Simulation summary

1. In2VCl5 in Imm2: r2SCAN+U+rVV10 calculated min. direct gap 1.11 eV
2. FeV2O6 in C2/c: HSE06 calculated min. direct gap 1.89 eV
3. Rb2AuI in R-3m: HSE06 calculated min. direct gap 3.54 eV, calculated E_g^SOC 3.46 eV, calculated spin-orbit-corrected direct band-gap energy 3.49 eV
4. sphalerite ZnSe: GW (G₀W₀@r2SCAN) calculated min. direct gap 2.76 eV, renormalisation factor Z at the valence-band maximum 0.78, quasi-particle pole strength at the conduction band bottom 0.81, calculated E_g^SOC 2.64 eV, calculated spin-orbit-corrected direct band-gap energy 2.64 eV [observed: band gap = 2.6 eV (0 K), band gap = 2.82 eV (zincblende, direct)]
5. ZnS in P6422: r²SCAN calculated min. direct gap 2.35 eV [observed: ZnS (sphalerite, F-43m): band gap = 3.7 eV (0 K)]
6. Ca3(AsO4)2 in R-3m: r²SCAN calculated min. direct gap 5.03 eV
7. Tl3ThF7 in Cmcm: HSE06 calculated min. direct gap 4.08 eV, calculated E_g^SOC 3.90 eV, calculated spin-orbit-corrected direct band-gap energy 3.90 eV
8. La2NiSnO6 in R-3: r2SCAN+U calculated min. direct gap 3.80 eV, calculated E_g^SOC 3.65 eV
9. Nb2Ni3Se8 in Pbam: HSE06 calculated min. direct gap 0.85 eV, calculated E_g^SOC 0.63 eV
10. LuAs3O9 in Cc: HSE06 calculated min. direct gap 5.42 eV
11. 2H-LiNbS2: r2SCANh calculated min. direct gap 2.07 eV, calculated E_g^SOC 1.23 eV, mass density 4.33 g/cc, decomposition energy (negative if stable) -82 meV atom⁻¹
12. Rb2CeCl6 in P-3m1: HSE06 calculated min. direct gap 3.14 eV, calculated E_g^SOC 3.05 eV
13. AgIO3 in Pca21, geometry optimized at the r²SCAN+rVV10 level: DD-RSH-CAM with spin-orbit coupling calculated min. direct gap 5.18 eV [observed: band gap = 3.4 eV (approximate value)]
14. La3InTe6 in Cmc21: HSE06 calculated min. direct gap 1.70 eV, calculated E_g^SOC 1.35 eV, calculated spin-orbit-corrected direct band-gap energy 1.51 eV
15. Pr5Si2O8(SeO3)3F in P-1: r²SCAN (remark: 4f levels left out) calculated min. direct gap 4.60 eV
16. Ag4MgO6 in R-3m: HSE06 calculated min. direct gap 1.14 eV, calculated E_g^SOC 0.97 eV, calculated spin-orbit-corrected direct band-gap energy 1.11 eV
17. PbSnTeO6 in P-31c: HSE06 calculated min. direct gap 3.64 eV, calculated E_g^SOC 3.12 eV, calculated spin-orbit-corrected direct band-gap energy 3.52 eV
18. Cs2CoNpO6 in I4/mmm: HSE06 calculated min. direct gap 2.04 eV, calculated E_g^SOC 1.94 eV
19. RbK(BF4)2 in R-3m: r²SCAN calculated min. direct gap 8.93 eV
20. RbMgSn in C2/m: HSE06 calculated min. direct gap 0.55 eV, calculated E_g^SOC 0.38 eV, calculated spin-orbit-corrected direct band-gap energy 0.47 eV
21. K2LaCeTe4 in P2/m: HSE06 calculated min. direct gap 2.21 eV
22. InAlVCl6 in P-31c: r2SCAN+U+rVV10 calculated min. direct gap 2.98 eV
23. K3PaSn2Te6 in C2/m: HSE06 calculated min. direct gap 1.63 eV, calculated E_g^SOC 1.42 eV, calculated spin-orbit-corrected direct band-gap energy 1.47 eV
24. luzonite-type In3GaAs4 in P-43m: HSE06 calculated min. direct gap 0.58 eV [observed: In3GaAs4 (alloy, F-43m): band gap = 0.57 eV (13 K, photoluminescence)]